| formula | symmetry | case | expt. | method | remark | result |
|---|---|---|---|---|---|---|
| La₂PtRh₃Si₄ | P4̄m2 | - | - | DFT (r2SCAN) | - | spectral reflectance R(λ) at 450 nm 41 %; spectral reflectance R(λ) at 550 nm 43 %; spectral reflectance R(λ) at 633 nm 50 %; spectral reflectance R(λ) at 650 nm 51 % |
| Al₂ScZn | P4/mmm | - | - | DFT (r2SCAN) | - | ρ (I ∥ a) at 300 K 7.7 μΩ cm; ρ (I ∥ c) at 300 K 7.1 μΩ cm |
| scheelite DyO₄V | - | - | DyO4V (I41/amd): band gap = 3.65 eV (powder, diffuse reflectance) | hybrid DFT (HSE06) | 4f levels left out | computed E_g 4.36 eV |
| BaGa₂Sr₂ | Cmc2₁ | - | - | r²SCAN+rVV10 | - | centre-to-centre layer separation in the crystal 12.68 Å; closest interlayer contact distance 4.52 Å |
| CdCu₂S₂Se₂Si | C2 | Si-site Al | - | hybrid DFT (HSE06) | - | ε(-1/0) − E_v 0.10 eV; E_c − ε(-1/0) 1.77 eV |
| AgCs₃F₇ | P4/mbm | - | - | DFT (r2SCAN) | - | principal EFG component V_zz at the Ag site 18.2 ×10²¹ V/m²; EFG asymmetry (Ag) 0.05 |
| BiMg₁₄Mn | P6̄m2 | - | - | DFT (r2SCAN) | - | maximum spin moment within an atomic sphere 4.27 Bohr magnetons |
| FeNi (001) [P4/mmm] on top of MgS (100) [Fm3̄m] | - | - | - | r²SCAN+rVV10 | this method failed a lab check: work of separation | ideal work of separation 1.38 J/m² |
| L12 Rh₃Ta | - | Rh-site Sb, site fraction 1/24 | - | PBEsol+DMFT | - | largest local d moment surviving at long times in the paramagnet 0.077 Bohr magnetons; largest instantaneous d-shell magnetic moment 1.265 Bohr magnetons |
| Zn₂PN₃ (100) [Cmc2₁] on top of SnO₂ (100) [P4₂/mnm] | - | - | - | r²SCAN+rVV10 | - | ideal work of separation 0.61 J/m²; shortest nearest-neighbour distance across the interface 2.02 Å; dipole potential step across the interface -0.98 eV |
| CoSiV | F4̄3m | - | CoSiV (Pnma): volume = 12.23 Å³/atom (293 K, diffraction) | SevenNet-l3i5 (machine-learned potential) | - | cell volume per atom 13.5 A^3/atom |
| GaMgPdZn₂ | Cmcm | - | - | DFT (r2SCAN) | - | gallium 4p occupation number per atom 3.1; centroid of the occupied Ga 4p PDOS (E_F = 0) -3.25 eV |